When Cu<sub>2</sub>CeTl<sub>2</sub>S<sub>4</sub> in C2/m, No. 12 is calculated with r2SCANh, the magnetic moment per atom is 0.00 μB/atom. We ran DFT (r2SCAN) on CoNiPd2 in P4/mmm and found that its CIE L* is 85, its CIE 1976 a* coordinate is 0.00, its CIE b* is 4 and its CIELAB chroma C* is 4. We ran hybrid DFT (HSE06) on Br substituting for S (site 3 of 5) in Zn6S5Se in Cm (1 in 15) and found that its theoretical largest spacing between adjacent energy levels near the Fermi level is 2.294 eV and its theoretical E<sub>LUMO</sub> − E<sub>HOMO</sub> is 0.000 eV. We ran DFT (r2SCAN) on Fe<sub>2</sub>HfSi<sub>2</sub> in I4/mmm, No. 139 and found that its free-carrier plasma frequency is 2.89 eV, its root-mean-square Fermi velocity is 4.15 ×10⁵ m/s, its product of electrical resistivity ρ and carrier mean free path λ is 26.1 ×10⁻¹⁶ Ω m², its plasma frequency along the direction where it is lowest is 2.84 eV, its maximum plasma energy ħω_p is 2.92 eV and its ρ<sub>0λ</sub> along the best axis is 24.9 ×10⁻¹⁶ Ω m². When Sn<sub>4</sub>SbAsSe<sub>2</sub> in P2/m, No. 10 is calculated with r2SCAN+rVV10, the Sb-site V<sub>zz</sub> is -4.02 ×10²¹ V/m², the EFG asymmetry parameter η at the Sb site is 0.84, the Sb quadrupolar coupling constant C<sub>Q</sub> (absolute value) is 52.8 MHz, the max. NQR freq. (Sb) is 14.3 MHz, the As-site V<sub>zz</sub> is 3.37 ×10²¹ V/m² and the EFG asymmetry parameter η at the As site is 0.36. We ran r2SCAN+rVV10 on Sr<sub>5</sub>SeS<sub>4</sub> in C2/m, No. 12 (evaluated at temperature T = 300 K) and found that its median mean free path of heat-carrying phonons is 47 nm, its median phonon group velocity (heat-carrying modes) is 2.5 km s⁻¹ and its median τ of heat-carrying phonons is 18 ps. When Y<sub>3</sub>O<sub>3</sub>Se in R-3, No. 148 is calculated with DFT (r2SCAN), the electron effective mass is 0.63 m0. We ran r2SCAN+D3(BJ) on TiHf<sub>2</sub>Te<sub>6</sub> in C2/m, No. 12 and found that its electronic density of states near the Fermi level (within about 0.2 eV) is 0.269 states/eV per atom. We ran r2SCAN+rVV10 on the (1 1 1) face of RhThSb in F-43m, No. 216 (top layer Sb, then Rh, from the bulk band edges) and found that its surface ionization energy is 5.39 eV. We ran r2SCAN + SOC on Mn2VO6 in P42/mnm and found that its orbital contribution to the Mn magnetic moment with spins oriented along the c axis is -0.015 μB, its orbital contribution to the V magnetic moment with spins oriented along the c axis is -0.016 μB, its Mn orbital moment for magnetization along the a axis is -0.016 μB and its V orbital moment for magnetization along the a axis is -0.017 μB. When InAg<sub>2</sub>Ba in P6<sub>3</sub>/mmc, No. 194 is calculated with DFT (r2SCAN), the elastic constant C<sub>11</sub> is 85.4 GPa, the elastic constant C<sub>12</sub> is 35.2 GPa, the elastic constant C<sub>13</sub> is 22.1 GPa, the elastic constant C<sub>33</sub> is 48.7 GPa and the elastic constant C<sub>44</sub> is 11.9 GPa. When ZnCdSe2 (alloy, F-43m) is measured, the band gap is 2.1 eV (experimental value quoted from Adachi's 2009 compilation). We ran GW (G0W0 from r2SCAN) on ZnCdSe<sub>2</sub> in P3m1, No. 156 and found that its theoretical direct band gap is 2.05 eV, its spectral weight of the quasiparticle peak at the VBM is 0.78, its quasi-particle pole strength at the conduction band bottom is 0.81, its theoretical E<sub>g</sub> (with SOC) is 1.93 eV and its theoretical minimum vertical band gap in the presence of SOC is 1.93 eV. When NaLu(CO3)2 in C2/c is calculated with DFT (r2SCAN), the ⟨q<sub>Bader</sub>⟩(Na) is 0.91 e, the ⟨q<sub>Bader</sub>⟩(Lu) is 2.32 e, the ⟨q<sub>Bader</sub>⟩(C) is 2.40 e and the ⟨q<sub>Bader</sub>⟩(O) is -1.34 e. Experimentally, SnO (P4/nmm) has a smallest direct gap of 2.5 eV and a band gap of 0.7 eV. When SnO in Cmce, No. 64 is calculated with hybrid DFT (HSE06), the theoretical direct band gap is 2.50 eV, the theoretical E<sub>g</sub> (with SOC) is 2.09 eV and the theoretical minimum vertical band gap in the presence of SOC is 2.49 eV. When Sr4F9 in I4/mmm is calculated with r2SCAN shifted to the HSE06 gap, the theoretical offset of the absorption onset above the band gap is 0.07 eV, the lowest photon energy with direct absorption coefficient α<sub>dir</sub> ≥ 10 μm⁻¹ is 1.92 eV and the ideal solar cell efficiency for a 0.5 μm thick absorber with direct absorption only is 27.0 %. We ran r2SCAN+rVV10 on MoW<sub>3</sub>Te<sub>6</sub>Se<sub>2</sub> in P-6m2, No. 187 (evaluated at temperature T = 600 K) and found that its median speed of heat-carrying phonons along the highest-κ direction is 1.9 km s⁻¹ and its τ<sub>median</sub> of heat carriers along the axis of largest κ is 24 ps.